Calculated properties

ZnInPS (R3m) (at 300 K) was studied in r2SCAN meta-GGA, where its lattice thermal conductivity (a) equals 12 W/(m K), its lattice thermal conductivity (b) equals 12 W/(m K) and its lattice thermal conductivity (c) equals 15 W/(m K).
Cs2NaScP2 (Ibam) (at 300 K) was studied in r²SCAN+rVV10, where its lattice thermal conductivity equals 1.7 W/(m K), its isotopically pure lattice thermal conductivity equals 1.7 W/(m K), its lattice thermal conductivity in 100 nm grains equals 1.4 W/(m K), its lattice thermal diffusivity equals 1.4 mm²/s, its isochoric heat capacity equals 1.27 MJ/(m³ K) and its heat capacity weighted anharmonic linewidth percent of frequency equals 2.0.
nickel oxide (Ni5O6) (C2/m) (temperature: 600 K) was studied in r²SCAN+U, where its lattice thermal conductivity (a) equals 5.6 W/(m K), its lattice thermal conductivity (b) equals 5.7 W/(m K) and its lattice thermal conductivity (c) equals 5.5 W/(m K).
Within r²SCAN+U, magnesium niobium molybdenum oxide (Mg2NbMoO6) (R3) (temperature: 300 K) is found to have a lattice thermal conductivity (a) of 8.6 W/(m K), a lattice thermal conductivity (b) of 8.6 W/(m K) and a lattice thermal conductivity (c) of 9.5 W/(m K).
Within r2SCAN meta-GGA, ordered Sn0.75Ge0.25O2 (Immm) (temperature: 600 K) is found to have a lattice thermal conductivity (a) of 16 W/(m K), a lattice thermal conductivity (b) of 10 W/(m K) and a lattice thermal conductivity (c) of 10 W/(m K).
Within r2SCAN meta-GGA, CrSbSe (P213) (temperature: 300 K) is found to have a lattice thermal conductivity of 13 W/(m K), an isotopically pure lattice thermal conductivity of 14 W/(m K), a lattice thermal conductivity in 100 nm grains of 6.0 W/(m K), a lattice thermal diffusivity of 7.5 mm²/s, an isochoric heat capacity of 1.79 MJ/(m³ K) and a heat capacity weighted anharmonic linewidth percent of frequency of 0.51.
Within r2SCAN meta-GGA, strontium aluminum hydride (SrAlH5) (Pbcm) (temperature: 600 K) is found to have a lattice thermal conductivity of 2.4 W/(m K), an isotopically pure lattice thermal conductivity of 2.4 W/(m K), a lattice thermal conductivity in 100 nm grains of 2.1 W/(m K), a lattice thermal diffusivity of 0.84 mm²/s, an isochoric heat capacity of 2.87 MJ/(m³ K) and a heat capacity weighted anharmonic linewidth percent of frequency of 7.0.
calcium copper oxide (CaCuO2) (Cmcm) (temperature: 600 K) was studied in r2SCAN meta-GGA, where its lattice thermal conductivity equals 3.7 W/(m K), its isotopically pure lattice thermal conductivity equals 3.7 W/(m K), its lattice thermal conductivity in 100 nm grains equals 3.1 W/(m K), its lattice thermal diffusivity equals 1.2 mm²/s, its isochoric heat capacity equals 3.15 MJ/(m³ K) and its heat capacity weighted anharmonic linewidth percent of frequency equals 6.6.
barium ruthenium iridium oxide (BaRuIrO6) (P312) (temperature: 300 K) was studied in r2SCAN meta-GGA, where its lattice thermal conductivity (a) equals 6.6 W/(m K), its lattice thermal conductivity (b) equals 6.6 W/(m K) and its lattice thermal conductivity (c) equals 2.6 W/(m K).
Within r²SCAN+U, Cr(SO4)F (C2/c) (at 600 K) is found to have a lattice thermal conductivity (a) of 4.1 W/(m K), a lattice thermal conductivity (b) of 1.5 W/(m K) and a lattice thermal conductivity (c) of 3.7 W/(m K).
Within r2SCAN meta-GGA, ordered MgHf0.5Zr0.5N2 (P2/m) (temperature: 300 K) is found to have a lattice thermal conductivity of 12 W/(m K), an isotopically pure lattice thermal conductivity of 13 W/(m K), a lattice thermal conductivity in 100 nm grains of 7.5 W/(m K), a lattice thermal diffusivity of 4.4 mm²/s, an isochoric heat capacity of 2.79 MJ/(m³ K) and a heat capacity weighted anharmonic linewidth percent of frequency of 2.0.
copper uranium oxide (CuUO4) (P21/c) (temperature: 300 K) was studied in r2SCAN meta-GGA, where its lattice thermal conductivity (a) equals 9.4 W/(m K), its lattice thermal conductivity (b) equals 7.5 W/(m K) and its lattice thermal conductivity (c) equals 7.4 W/(m K).
Within r2SCAN meta-GGA, tetragonal scheelite BiVO4 (temperature: 300 K) is found to have a lattice thermal conductivity of 1.6 W/(m K), an isotopically pure lattice thermal conductivity of 1.6 W/(m K), a lattice thermal conductivity in 100 nm grains of 1.6 W/(m K), a lattice thermal diffusivity of 0.65 mm²/s, an isochoric heat capacity of 2.52 MJ/(m³ K) and a heat capacity weighted anharmonic linewidth percent of frequency of 6.7. Measurements on BiVO4 (C2/c) find a thermal conductivity of 1.74 W/(m K) (polycrystal, 96% dense, 295 K, laser flash diffusivity with DSC heat capacity).
Within r2SCAN meta-GGA, BaCuSi2O6 (I41/acd) (at 300 K) is found to have a lattice thermal conductivity (a) of 2.5 W/(m K), a lattice thermal conductivity (b) of 2.5 W/(m K) and a lattice thermal conductivity (c) of 0.52 W/(m K).
Within r2SCAN meta-GGA, sodium silver arsenide (Na2AgAs) (Cmcm) (temperature: 300 K) is found to have a lattice thermal conductivity (a) of 1.1 W/(m K), a lattice thermal conductivity (b) of 1.2 W/(m K) and a lattice thermal conductivity (c) of 1.8 W/(m K).
Within r²SCAN+rVV10, Ba2OTe (Cmcm) (temperature: 300 K) is found to have a lattice thermal conductivity of 1.5 W/(m K), an isotopically pure lattice thermal conductivity of 1.5 W/(m K), a lattice thermal conductivity in 100 nm grains of 1.2 W/(m K), a lattice thermal diffusivity of 1.2 mm²/s, an isochoric heat capacity of 1.19 MJ/(m³ K) and a heat capacity weighted anharmonic linewidth percent of frequency of 3.6.
Within r²SCAN+rVV10, La2Te2S (Cmc21) (at 300 K) is found to have a lattice thermal conductivity (a) of 2.1 W/(m K), a lattice thermal conductivity (b) of 1.4 W/(m K) and a lattice thermal conductivity (c) of 1.7 W/(m K).
Within r2SCAN meta-GGA, La4MgSi3O13 (P63) (at 600 K) is found to have a lattice thermal conductivity (a) of 1.2 W/(m K), a lattice thermal conductivity (b) of 1.2 W/(m K) and a lattice thermal conductivity (c) of 1.2 W/(m K).
Within r2SCAN meta-GGA, YbBO3 (R-3c) (temperature: 600 K) is found to have a lattice thermal conductivity of 2.9 W/(m K), an isotopically pure lattice thermal conductivity of 2.9 W/(m K), a lattice thermal conductivity in 100 nm grains of 2.4 W/(m K), a lattice thermal diffusivity of 0.92 mm²/s, an isochoric heat capacity of 3.11 MJ/(m³ K) and a heat capacity weighted anharmonic linewidth percent of frequency of 4.2.
Within r2SCAN meta-GGA, CaBi6O4(PO4)4 (P-1) (at 300 K) is found to have a lattice thermal conductivity (a) of 1.2 W/(m K), a lattice thermal conductivity (b) of 1.1 W/(m K) and a lattice thermal conductivity (c) of 1.1 W/(m K).
rubidium holmium sulfide (RbHoS2) (R-3m) (temperature: 300 K) was studied in r²SCAN+rVV10, where its lattice thermal conductivity (a) equals 5.6 W/(m K), its lattice thermal conductivity (b) equals 5.6 W/(m K) and its lattice thermal conductivity (c) equals 3.1 W/(m K).
Within r2SCAN meta-GGA, Cu2AlBS4 (I-4) (temperature: 600 K) is found to have a lattice thermal conductivity of 3.2 W/(m K), an isotopically pure lattice thermal conductivity of 3.2 W/(m K), a lattice thermal conductivity in 100 nm grains of 1.9 W/(m K), a lattice thermal diffusivity of 1.3 mm²/s, an isochoric heat capacity of 2.43 MJ/(m³ K) and a heat capacity weighted anharmonic linewidth percent of frequency of 4.5.
Within r2SCAN meta-GGA, Al2Ge2O7 (C2/c) (at 600 K) is found to have a lattice thermal conductivity (a) of 5.7 W/(m K), a lattice thermal conductivity (b) of 5.8 W/(m K) and a lattice thermal conductivity (c) of 5.6 W/(m K).
Mg2GaPN4 (Pmn21) (temperature: 300 K) was studied in r2SCAN meta-GGA, where its lattice thermal conductivity equals 43 W/(m K), its isotopically pure lattice thermal conductivity equals 45 W/(m K), its lattice thermal conductivity in 100 nm grains equals 16 W/(m K), its lattice thermal diffusivity equals 18 mm²/s, its isochoric heat capacity equals 2.43 MJ/(m³ K) and its heat capacity weighted anharmonic linewidth percent of frequency equals 0.56.
barium gallium selenide (BaGa2Se4) (I422) (temperature: 300 K) was studied in r²SCAN+rVV10, where its lattice thermal conductivity equals 2.8 W/(m K), its isotopically pure lattice thermal conductivity equals 2.8 W/(m K), its lattice thermal conductivity in 100 nm grains equals 2.0 W/(m K), its lattice thermal diffusivity equals 2.0 mm²/s, its isochoric heat capacity equals 1.38 MJ/(m³ K) and its heat capacity weighted anharmonic linewidth percent of frequency equals 1.6.
Within r2SCAN meta-GGA, Zr3O3N2 (Cmcm) (at 600 K) is found to have a lattice thermal conductivity (a) of 7.5 W/(m K), a lattice thermal conductivity (b) of 5.7 W/(m K) and a lattice thermal conductivity (c) of 8.1 W/(m K).
lanthanum vanadium oxide (La3VO6) (Cmc21) (temperature: 300 K) was studied in r²SCAN+U, where its lattice thermal conductivity (a) equals 2.6 W/(m K), its lattice thermal conductivity (b) equals 2.1 W/(m K) and its lattice thermal conductivity (c) equals 3.4 W/(m K).
Within r2SCAN meta-GGA, sodium gadolinium molybdenum oxide (Na5GdMo4O16) (I41/a) (temperature: 300 K) is found to have a lattice thermal conductivity of 1.4 W/(m K), an isotopically pure lattice thermal conductivity of 1.4 W/(m K), a lattice thermal conductivity in 100 nm grains of 1.2 W/(m K), a lattice thermal diffusivity of 0.61 mm²/s, an isochoric heat capacity of 2.24 MJ/(m³ K) and a heat capacity weighted anharmonic linewidth percent of frequency of 4.1.
lithium niobium oxide (LiNbO2) (R3m) (temperature: 600 K) was studied in r2SCAN meta-GGA, where its lattice thermal conductivity (a) equals 11 W/(m K), its lattice thermal conductivity (b) equals 11 W/(m K) and its lattice thermal conductivity (c) equals 3.1 W/(m K).
RhSbS3 (Pnma) (temperature: 300 K) was studied in r2SCAN meta-GGA, where its lattice thermal conductivity equals 5.2 W/(m K), its isotopically pure lattice thermal conductivity equals 5.3 W/(m K), its lattice thermal conductivity in 100 nm grains equals 3.6 W/(m K), its lattice thermal diffusivity equals 2.8 mm²/s, its isochoric heat capacity equals 1.86 MJ/(m³ K) and its heat capacity weighted anharmonic linewidth percent of frequency equals 1.1.
Within r²SCAN+U, Mn3(AsO4)2 (P21/c) (temperature: 300 K) is found to have a lattice thermal conductivity of 1.4 W/(m K), an isotopically pure lattice thermal conductivity of 1.4 W/(m K), a lattice thermal conductivity in 100 nm grains of 1.3 W/(m K), a lattice thermal diffusivity of 0.57 mm²/s, an isochoric heat capacity of 2.39 MJ/(m³ K) and a heat capacity weighted anharmonic linewidth percent of frequency of 5.9.
niobium oxide (Nb2O5) (P21/m) (temperature: 600 K) was studied in r²SCAN+rVV10, where its lattice thermal conductivity equals 3.4 W/(m K), its isotopically pure lattice thermal conductivity equals 3.4 W/(m K), its lattice thermal conductivity in 100 nm grains equals 3.0 W/(m K), its lattice thermal diffusivity equals 1.1 mm²/s, its isochoric heat capacity equals 3.06 MJ/(m³ K) and its heat capacity weighted anharmonic linewidth percent of frequency equals 4.8.